When La3Co3Sb (P21/m) is calculated with r2SCAN, the largest sphere-integrated spin magnetic moment is 1.74 μ_B.

When Sr2MnMoN4 (Pmmn) is calculated with r2SCAN, the largest sphere-integrated spin magnetic moment is 3.62 μ_B.

When X1-gadolinium oxyorthosilicate is calculated with r2SCAN, the largest sphere-integrated spin magnetic moment is 6.87 μ_B and the E(best non-AM order) − E(best AM order) is -0.1 meV per magnetic atom.

Measurements on YbFe6Ge6 (P6/mmm) find an ordered moment of 1.5 μB (for Fe, roughly, below 63 K, by neutron diffraction, on a single crystal). We ran r2SCAN on the ytterbium iron germanide YbFe6Ge6 (P6/mmm) and found that its largest sphere-integrated spin magnetic moment is 2.56 μ_B and its E(best non-AM order) − E(best AM order) is -316 meV per magnetic atom.

When intermetallic YCo (Pm-3m) is calculated with r2SCAN, the largest sphere-integrated spin magnetic moment is 1.44 μ_B.

When Mn8Si2B3 (Pmmn) is calculated with r2SCAN, the largest sphere-integrated spin magnetic moment is 3.16 μ_B.

We ran r2SCAN on the magnesium scandium vanadium sulfide MgScVS4 (Imma) and found that its largest sphere-integrated spin magnetic moment is 1.74 μ_B and its E(best non-AM order) − E(best AM order) is -2.3 meV per magnetic atom.

When the cesium thallium iron chloride CsTlFe2Cl6 (C2/c) is calculated with r²SCAN+U+rVV10, the largest sphere-integrated spin magnetic moment is 3.47 μ_B and the E(best non-AM order) − E(best AM order) is -0.4 meV per magnetic atom.

When Rb2Pu2HfS6 (C2/m) is calculated with r²SCAN+rVV10, the largest sphere-integrated spin magnetic moment is 4.70 μ_B.

We ran r²SCAN+U on the magnesium manganese titanium oxide Mg14MnTiO16 (Pmmm) and found that its largest sphere-integrated spin magnetic moment is 4.14 μ_B.